Simulation summary

formula; space group; functional; result; experiment
monoclinic HgIn4Te3; P2/c; r2SCAN+rVV10; "constant-volume heat capacity at 50 K 134.4 J/(mol K); constant-volume heat capacity at 100 K 179.2 J/(mol K); constant-volume heat capacity at 200 K 194.4 J/(mol K); constant-volume heat capacity at 298 K 196.8 J/(mol K); constant-volume heat capacity at 600 K 199.2 J/(mol K); constant-volume heat capacity at 1000 K 199.2 J/(mol K)"; -
kotulskite (PdTe); P6_3/mmc; PBEsol+DMFT; electronic specific-heat coefficient γ 2.526 mJ/(mol K²); Sommerfeld coefficient 6.3 mJ/(mol K²) (below 10 K, from the heat capacity, on a polycrystal)
monoclinic Ba2CaIr3O12; C2/m; DFT-r2SCAN; "convex hull distance ΔE_hull 61 meV atom⁻¹; atomisation energy per atom 5.02 eV/atom; density of states at the Fermi level 0.21 per eV per atom; bare electronic specific heat coefficient γ 9.0 mJ/(mol K²); density ρ 7.16 g/cm³; spin-orbit-corrected formation energy per atom -1.613 eV/atom"; -
LaYPtAu; Amm2; DFT-r2SCAN; "convex hull distance ΔE_hull 37 meV atom⁻¹; atomisation energy per atom 5.38 eV/atom; density of states at the Fermi level 0.65 per eV per atom; bare electronic specific heat coefficient γ 6.16 mJ/(mol K²); density ρ 10.41 g/cm³; spin-orbit-corrected formation energy per atom -1.091 eV/atom"; -
tetragonal Al4C2SSe; I-4; DFT-r2SCAN; "minimum optical phonon frequency ω_min at the Γ point (imaginary modes negative) 174.4 cm^-1; directionally averaged linear coefficient of thermal expansion (CTE) at 300 K 4.814 ppm/K; macroscopic Grüneisen parameter at 300 K 0.858; constant-pressure heat capacity (Cp) at 300 K 149.20 J/(mol K); entropy at 298.15 K 137.44 J/(mol K)"; -
monoclinic La3Ag2In2; C2/m; DFT-r2SCAN; "convex hull distance ΔE_hull 40 meV atom⁻¹; atomisation energy per atom 3.66 eV/atom; density of states at the Fermi level 0.62 per eV per atom; bare electronic specific heat coefficient γ 10.15 mJ/(mol K²); density ρ 6.90 g/cm³"; -
orthorhombic Fe3B; Pnma; DFT-r2SCAN; "convex hull distance ΔE_hull 80 meV atom⁻¹; atomisation energy per atom 5.15 eV/atom; density of states at the Fermi level 0.43 per eV per atom; bare electronic specific heat coefficient γ 4.08 mJ/(mol K²); density ρ 7.41 g/cm³"; Fe3B (phase not stated): density 7.383 g/cm³ (X-ray)
hexagonal Sc3PtZn3Si2; P-62m; DFT-r2SCAN; "convex hull distance ΔE_hull 0.0 meV atom⁻¹; atomisation energy per atom 4.31 eV/atom; density of states at the Fermi level 0.37 per eV per atom; bare electronic specific heat coefficient γ 7.92 mJ/(mol K²); density ρ 6.39 g/cm³; spin-orbit-corrected formation energy per atom -0.807 eV/atom"; -